Computed values

When SrSiTeO6 in P312 (T = 300 K) is calculated with DFT (r2SCAN), the third-order anharmonic force in classically sampled thermal configurations as a percent of the harmonic force is 12, the percent 4-phonon contribution to τ⁻¹ of heat-carrying phonons is 5 and the percentage of lattice thermal conductivity from wave-like tunnelling is 2.
When CeK2CsBr8 in P2/m is calculated with r2SCAN+rVV10, the position of the reflectivity dip is 470 nm and the dip reflectance is 7 %.
We ran DFT (r2SCAN) on Ho4BS3(201) surface in Cmmm and found that its surface energy γ is 0.86 J m⁻².
We ran AM05 on ScGeTe(100) surface in P4/nmm (t_film = 13.4 Å) and found that its work function Φ is 4.22 eV.
We ran DFT (r2SCAN) on Ra4KF10 in I4/m and found that its mean atoms-in-molecules (AIM) basin volume for K is 20.1 Å3, its mean atoms-in-molecules (AIM) basin volume for Ra is 27.9 Å3 and its mean atoms-in-molecules (AIM) basin volume for F is 17.3 Å3.
Experiment gives CuGaTeSe (I-42d) a band gap of 1.4 eV (film, optical transmittance and reflectance). We ran DFT (r2SCAN) on CuGaTeSe in I212121 and found that its r2SCAN band gap without spin-orbit coupling is 0.58 eV.
When tetragonal SnO(001) deposited on tetragonal Li2CN2(101) is calculated with r2SCAN+rVV10 with HSE06 band edges, the VBM of SnO relative to Li2CN2 is 0.920 eV and the CBM of SnO relative to Li2CN2 is -3.76 eV.
When zircon-type ScPO4 in I41/amd is calculated with DFT (r2SCAN), the dE_g/dT at 300 K is -0.68 meV/K, the zero-point renormalization of the band gap is -765 meV, the band-gap renormalisation ΔEg at T = 300 K is -861 meV, the Eg(300 K) − Eg(0 K) is -96 meV and the Tr(ε∞)/3 is 3.50.
We ran DFT (r2SCAN) on wurtzite ZnTe and found that its ω_max(Γ) of the simulation cell is 179.0 cm-1.
When IrKF5 in C2/c is calculated with r2SCAN shifted to the HSE06 gap, the refractive index in the long-wavelength limit is 1.64, the clamped-ion dielectric permittivity ε(∞) is 2.68, the refractive index at a wavelength of 589 nm is 1.68, the long-wavelength birefringence is 0.017, the 589 nm birefringence is 0.033 and the photon energy at which the direct absorption coefficient reaches 1 μm⁻¹ is 2.53 eV.
We ran DFT (r2SCAN) on YNi2Ga in P63/mmc and found that its K0 is 102 GPa.
When IrLa6Cl11 in C2/m is calculated with r2SCAN+rVV10 shifted to the HSE06 gap, the RI at 589 nm (along c) is 1.52, the refractive index along the b axis at 589 nm is 2.27 and the index of refraction for 589 nm light polarized perpendicular to the bc-plane is 2.39.